{"formula": "Al₅PAs₄", "sg": "I-4m2", "xc": "DFT-r2SCAN", "volume [Å³/atom]": 22.4}
{"formula": "CuZnSe₂", "sg": "Cm", "xc": "DFT-r2SCAN", "volume [Å³/atom]": 21.4}
{"formula": "Na₄HgP₂", "sg": "R-3m", "xc": "DFT-PBEsol", "volume [Å³/atom]": 25.9, "experimental value": "volume 26.32 Å³/atom (diffraction)"}
{"formula": "Tl₂Hg₂UI₆", "sg": "C2/m", "xc": "r2SCAN+rVV10", "volume [Å³/atom]": 42.5}
{"formula": "AlVO4-type AlPO4", "sg": "P-1", "xc": "DFT-r2SCAN", "volume [Å³/atom]": 10.2, "experimental value": "AlPO4 (P3221): volume 12.88 Å³/atom (298 K, diffraction)"}
{"formula": "Co2Ni2Ga", "sg": "R-3m", "xc": "DFT-r2SCAN", "volume [Å³/atom]": 11.3}
{"formula": "La₃Cu₃Bi₄", "sg": "I-43d", "case": "uniaxially strained by +2% along [110]", "xc": "DFT-r2SCAN", "volume [Å³/atom]": 25.9}
{"formula": "Hf4S5Te3", "sg": "Pm", "xc": "rVV10", "volume [Å³/atom]": 26.4}